DFT (r2SCAN) predicts that Y4SnSbS2 [P2/m] (-2.4% biaxial strain in the (010) plane) has a lattice constant a of 7.035 Å, a lattice constant b of 4.244 Å, a lattice constant c of 7.062 Å, a density of 5.516 g/cm³, a mean distance to the nearest neighbour of 2.838 Å and a shortest distance from S to its first shell of neighbours of 2.787 Å.
DFT-PBEsol gives Al substituting for Sc (4-fold site) in Sc5AgSe8 [I-4m2] (1 in 10) a lattice constant a of 7.820 Å, a lattice constant c of 11.08 Å, a mean distance from the doped site to its 4 nearest neighbours of 2.439 Å and a change in volume per atom of -1.635 %.
PBE+D3 predicts that NdAlGe [I41md] has a lattice constant a of 4.214 Å and a lattice constant c of 14.655 Å. As measured, it has a = 4.226, c = 14.604 Å (tetragonal LaPtSi type, 20 K, neutron powder diffraction).
DFT (r2SCAN) predicts that In5N2As3 [Imm2, no. 44] has a lattice constant a of 3.979 Å, a lattice constant b of 20.43 Å, a lattice constant c of 5.518 Å, a density of 6.122 g/cm³ and a mean distance to the nearest neighbour of 2.351 Å.
hybrid DFT (HSE06) gives Rh_Ge in beta-Ge3N4 [P63/m, no. 176] (1 in 18) a lattice constant a of 7.988 Å, a lattice constant c of 3.081 Å, a mean distance from the doped site to its 4 nearest neighbours of 1.948 Å and a change in volume per atom of 0.120 %.
rev-vdW-DF2 predicts that C40 TaSi2 [P6422] has a lattice constant a of 4.796 Å and a lattice constant c of 6.587 Å. Experiment gives TaSi2 (P6422) a = 4.784, c = 6.57 Å (hexagonal).
DFT (r2SCAN) predicts that 4H-Ge [P63/mmc, no. 194] (+3.6% biaxial strain in the (11-20) plane) has a lattice constant a of 4.101 Å, a lattice constant c of 13.61 Å, a density of 4.985 g/cm³, a mean distance to the nearest neighbour of 2.484 Å, a shortest distance from Ge to its first shell of neighbours of 2.484 Å and a longest distance from Ge to its first shell of neighbours of 2.548 Å. In experiments on unstrained Ge (4-layer polytype, P63/mmc), a = 3.99, c = 13.107 Å (powder X-ray diffraction refinement). In experiments on unstrained Ge (diamond, Fd-3m), the density is 5.32 g/cm³ (298 K).
DFT (r2SCAN) predicts that delafossite CuAlO2 [R-3m, no. 166] has a lattice constant a of 2.843 Å, a lattice constant c of 16.97 Å, a density of 5.138 g/cm³, a mean distance to the nearest neighbour of 1.875 Å and a mean distance from Cu to its 2 nearest neighbours of 1.866 Å. In experiments on it, a = 2.863, c = 16.979 Å (diffraction) and the density is 5.104 g/cm³ (rhombohedral, X-ray).
DFT-PBEsol predicts that Ag2CdPbS3Te [Cm] has a lattice constant a of 8.520 Å, a lattice constant b of 8.292 Å, a lattice constant c of 7.322 Å, a density of 5.953 g/cm³, a mean distance to the nearest neighbour of 2.534 Å and a β of the conventional cell of 125.0 °.
DFT (r2SCAN) gives Ti substituting for In (site 8 of 8) in In8PAs6Sb [Cm] (1 in 16) a lattice constant a of 29.31 Å, a lattice constant b of 4.323 Å, a lattice constant c of 7.507 Å, a mean distance from the doped site to its 4 nearest neighbours of 2.536 Å and a change in volume per atom of -0.698 %.
HSE06+D3 predicts that C2HgN2S2 [C2/m, no. 12] (at 0.5 GPa) has a lattice constant a of 10.84 Å, a lattice constant b of 3.992 Å, a lattice constant c of 6.421 Å, a density of 3.797 g/cm³, a mean distance to the nearest neighbour of 1.481 Å and a shortest distance from Hg to its first shell of neighbours of 2.416 Å. In the lab, C2HgN2S2 (C2/m) shows a = 10.878, b = 4.042, c = 6.435 Å (single crystal, single-crystal diffraction, on the paper's own axes). In the lab, C2HgN2S2 (monoclinic, C2/m) at ambient pressure shows a density of 3.71 g/cm³ (298 K).
DFT (r2SCAN) predicts that CsRbCaCl4 [I4mm] (-1.2% biaxial strain in the (001) plane) has a lattice constant a of 5.289 Å, a lattice constant c of 17.04 Å, a density of 2.788 g/cm³, a mean distance to the nearest neighbour of 2.871 Å, a shortest distance from Rb to its first shell of neighbours of 3.342 Å and a longest distance from Rb to its first shell of neighbours of 3.750 Å.